compound & space group & system & functional & remark & result & lab value \\
\hline
wurtzite zinc sulfide & P6$_3$mc & (11-20) in-plane biaxial strain of -1% & PBEsol & - & perpendicular strain ε$_⊥$ along the (11-20) normal 0.891 % & - \\
LaSc3O6 & P63/m & - & r²SCAN & - & crystallographic density D$_x$ 4.51 g/cm3; decomposition energy (negative if stable) 90 meV/atom; cohesion energy 7.06 eV per atom & - \\
InGa$_3$N$_4$ & P3m1 & neutral N vacancy (V$_\text{N}$) (site 3 of 4), 32-site supercell & HSE06 & - & computed widest gap in the density of states around E$_F$ 1.277 eV; computed occupied-unoccupied gap 0.000 eV & In0.25Ga0.75N (alloy, wurtzite, P63mc): band gap 2.71 eV (film, spectroscopic ellipsometry) \\
BeZnS2 & R3m & - & PBEsol & doubtful & in-plane (⊥ c) lattice thermal conductivity at 300 K 29.62 W m⁻¹ K⁻¹ & - \\
Cu2Mn3F10 & P-1 & - & r²SCAN+U & - & crystallographic density D$_x$ 4.36 g/cm3; decomposition energy (negative if stable) 43 meV/atom & - \\
C15 TaV2 & Fd-3m & - & r²SCAN & - & lowest Γ-point phonon frequency excluding acoustic modes (imaginary reported as negative) 148.2 cm-1 & - \\
NbAu$_2$ & P6/mmm & - & r²SCAN & - & crystallographic density D$_x$ 15.66 g/cm3; cohesion energy 4.59 eV per atom; electronic DOS g(E$_F$) 0.27 per eV per atom & - \\
YNi$_2$ & I4/mmm & - & r²SCAN & - & formation enthalpy -0.31 eV per atom & - \\
RaPdF$_6$ & R-3 & - & r²SCAN & - & magnetic moment 0.00 Bohr magnetons per atom & - \\
KTlO2 & R-3m & - & PBE0@PBE & - & computed energy band gap 2.77 eV & - \\
hexagonal tantalum diboride & - & under 8 GPa & PBEsol & - & phonon-induced electrical resistivity parallel to the basal plane at 300 K 8.244 μΩ cm; conduction-electron mean free path at 300 K 7.532 nm & TaB2 (P6/mmm) at ambient pressure: resistivity 14 μΩ cm (298 K, probably sintered sample) \\
YOs$_2$B$_2$ & I4/mmm & - & r²SCAN & - & magnetic moment 0.00 Bohr magnetons per atom & - \\
ThPt$_2$Si$_2$ & P4/nmm & - & r²SCAN & - & root-mean-square band velocity at E$_F$ 6.19 10⁵ m/s & - \\
CaPbBr$_4$ & C2/m & - & r²SCAN+rVV10 & - & computed isolated monolayer bandgap 3.80 eV & - \\
Al$_5$C$_3$N & P6$_3$mc & - & r²SCAN & - & bulk modulus K 176 GPa & - \\
NaRhIn2 & Cmcm & - & r²SCAN & - & G-modulus 22 GPa; E 59 GPa & - \\